We ran DFT (PBEsol) on ScAs (scandium arsenide) (P6₃/mmc) (lattice parameters set to ScSb values) and found that its bulk modulus B0 is 36 GPa. We ran r2SCAN meta-GGA on Cu₂InAlS₄ (I4̄) and found that its bulk modulus B0 is 80 GPa. When anti-B-sesquioxide-type magnesium nitride is calculated with r2SCAN meta-GGA, the bulk modulus B0 is 122 GPa. We ran r2SCAN meta-GGA on Ca₂ZnN (Cmcm) and found that its bulk modulus B0 is 47 GPa. We ran r²SCAN+U on Mn₃(PO₄)₂ (manganous phosphate) (P2₁/c) and found that its bulk modulus B0 is 70 GPa. When NaCa₂Al₂(PO₄)₂(OH)F₄·2H₂O (P2₁/m) is calculated with r2SCAN meta-GGA, the bulk modulus B0 is 83 GPa. When Sr3MgZn (Cmcm) is calculated with r2SCAN meta-GGA, the bulk modulus B0 is 19 GPa. When PbSb2O6-type strontium metaantimonate is calculated with r2SCAN meta-GGA, the bulk modulus B0 is 102 GPa. We ran r²SCAN+U on GaZrMoO6 (P42nm) and found that its bulk modulus B0 is 223 GPa. We ran r2SCAN meta-GGA on ferroelectric cesium dihydrogen arsenate and found that its bulk modulus B0 is 23 GPa. We ran r2SCAN meta-GGA on La₃TaReO₁₀ (Cm) and found that its bulk modulus B0 is 108 GPa. We ran r2SCAN meta-GGA on CrWO4 (C2/m) and found that its bulk modulus B0 is 256 GPa. We ran MACE-MPA-0 (machine-learned potential) on In₂Ga₃Al₂P₇ (R3m) and found that its bulk modulus B0 is 79 GPa. We ran r2SCAN meta-GGA on Sr₂Ir₃Al₉ (Cmcm) and found that its bulk modulus B0 is 111 GPa. When SrLa₃Ir₈ (R3m) is calculated with r2SCAN meta-GGA, the bulk modulus B0 is 180 GPa. When RuPt₇ (Fm3̄m) is calculated with r2SCAN meta-GGA, the bulk modulus B0 is 260 GPa. We ran r2SCAN meta-GGA on TaZn₁₂ (I4/mmm) and found that its bulk modulus B0 is 116 GPa. We ran r2SCAN meta-GGA on BaIn₃Al (I4mm) and found that its bulk modulus B0 is 44 GPa. We ran r2SCAN meta-GGA on MgSb₄O₁₁ (C2) and found that its bulk modulus B0 is 161 GPa. We ran r2SCAN meta-GGA on Ca₄Bi₂O₉ (P3̄c1) and found that its bulk modulus B0 is 110 GPa. We ran DFT-LDA on B1 lead telluride and found that its bulk modulus B0 is 49 GPa. When it is measured, the bulk modulus is 41.1 GPa (single crystal, 303.2 K, from single-crystal elastic constants). When Ba₃TaNb₄O₁₅ (P4/mbm) is calculated with r2SCAN meta-GGA, the bulk modulus B0 is 170 GPa. We ran N12 on Zr₂Co (I4/mmm) and found that its bulk modulus B0 is 126 GPa. Experiment gives Zr2Co (tetragonal CuAl2-type, I4/mcm) a bulk modulus of 100 GPa (303 K, high-pressure synchrotron XRD). When LaMoO₄ (C2/c) is calculated with r²SCAN+U, the bulk modulus B0 is 131 GPa. We ran MACE-MPA-0 (machine-learned potential) on YNi4SnAl2 (R-3m) (on the lattice of YNi4GaAl2) and found that its bulk modulus B0 is 135 GPa. We ran r2SCAN meta-GGA on Sc₂HfIr₂ (P3̄m1) and found that its bulk modulus B0 is 144 GPa. We ran DFT (PBEsol) on InGaAl3N5 (R3m) and found that its bulk modulus B0 is 181 GPa. We ran r²SCAN+rVV10 on (O2)PdF5 (P1) and found that its bulk modulus B0 is 28 GPa. We ran MACE-MPA-0 (machine-learned potential) on CuAg (I4₁/amd) and found that its bulk modulus B0 is 102 GPa. We ran MACE-MPA-0 (machine-learned potential) on Ca₃CuAl₃Si₂ (P6̄2m) and found that its bulk modulus B0 is 63 GPa. When L21 Au₂HfIn is calculated with r2SCAN meta-GGA, the bulk modulus B0 is 145 GPa. We ran MACE-MPA-0 (machine-learned potential) on ordered Sr₀.₅Ca₀.₅Bi₃ (Cmmm) (atomic ordering with Cmmm symmetry) and found that its bulk modulus B0 is 43 GPa.